Crystal, Space group, experiment, Method, Remark, Result
BaCo2RuO5, "P63mc, No. 186", -, r2SCAN+U, -, maximum local magnetic moment 2.38 μ_B; saturation magnetic polarisation J_s 0.00 T
V3In2Sn5, "C2/m, No. 12", -, DFT-r2SCAN, -, maximum local magnetic moment 2.13 μ_B; saturation magnetic polarisation J_s 0.00 T; abs(P(E_F)) 0.00 %; min(E_non-FM) − E_FM -218 meV per magnetic atom
La2NiSnS6, "P21/c, No. 14", -, r2SCAN+rVV10, -, maximum local magnetic moment 1.34 μ_B; saturation magnetic polarisation J_s 0.00 T; min(E_non-FM) − E_FM -129 meV per magnetic atom
Cu4WSe5, "P2/c, No. 13", -, r2SCAN+rVV10, the magnetic order is undecided, maximum local magnetic moment 0.15 μ_B; saturation magnetic polarisation J_s 0.01 T; abs(P(E_F)) 29 %; min(E_non-FM) − E_FM 2 meV per magnetic atom
MnGeAs2, I-42d, -, r2SCAN+rVV10, -, maximum local magnetic moment 4.06 μ_B; saturation magnetic polarisation J_s 0.00 T; min(E_non-FM) − E_FM -137 meV per magnetic atom
Ni2(PO4)F, "P21/c, No. 14", -, r2SCAN+U, -, maximum local magnetic moment 1.73 μ_B; saturation magnetic polarisation J_s 0.00 T; min(E_non-FM) − E_FM -6.5 meV per magnetic atom
Pb3Ru3O10, Imm2, -, DFT-r2SCAN, -, maximum local magnetic moment 1.18 μ_B; saturation magnetic polarisation J_s 0.01 T; abs(P(E_F)) 5 %
HoMnGe, "Pnma, No. 62", -, DFT-r2SCAN, 4f moments left out, maximum local magnetic moment 3.81 μ_B; saturation magnetic polarisation J_s 0.00 T; abs(P(E_F)) 0.00 %; min(E_non-FM) − E_FM -72 meV per magnetic atom
FeNiSi, Pnma, -, DFT-r2SCAN, -, maximum local magnetic moment 2.32 μ_B; saturation magnetic polarisation J_s 0.00 T; abs(P(E_F)) 0.00 %; min(E_non-FM) − E_FM -17 meV per magnetic atom
MgMnO2, "R-3m, No. 166", -, r2SCAN+U, -, maximum local magnetic moment 4.24 μ_B; saturation magnetic polarisation J_s 0.00 T; min(E_non-FM) − E_FM -43 meV per magnetic atom
Sc4Os7Ge6, "Im-3m, No. 229", -, DFT-r2SCAN, -, maximum local magnetic moment 0.17 μ_B; saturation magnetic polarisation J_s 0.05 T; abs(P(E_F)) 12 %
Ag3RuCl6, "C2, No. 5", -, r2SCAN+rVV10, -, maximum local magnetic moment 0.67 μ_B; saturation magnetic polarisation J_s 0.00 T; min(E_non-FM) − E_FM -6 meV per magnetic atom
O'3-sodium nickel oxide, "C2/m, No. 12", "ordered moment 1 μB (monoclinic Jahn-Teller distorted layered structure, powder, for Ni, neutron diffraction)", r2SCAN+U, -, maximum local magnetic moment 0.99 μ_B; saturation magnetic polarisation J_s 0.00 T; min(E_non-FM) − E_FM -4 meV per magnetic atom
ZnNiZrO5, "P2/c, No. 13", -, r2SCAN+U, -, maximum local magnetic moment 0.62 μ_B; saturation magnetic polarisation J_s 0.00 T
MoMnGe, Pnma, -, DFT-PBEsol, -, maximum local magnetic moment 1.96 μ_B; saturation magnetic polarisation J_s 0.00 T; abs(P(E_F)) 0.00 %; min(E_non-FM) − E_FM -7 meV per magnetic atom
CaLa2Fe3Ru3Si6, "I-4m2, No. 119", -, DFT-r2SCAN, -, maximum local magnetic moment 2.46 μ_B; saturation magnetic polarisation J_s 0.00 T; abs(P(E_F)) 0.00 %; min(E_non-FM) − E_FM -53 meV per magnetic atom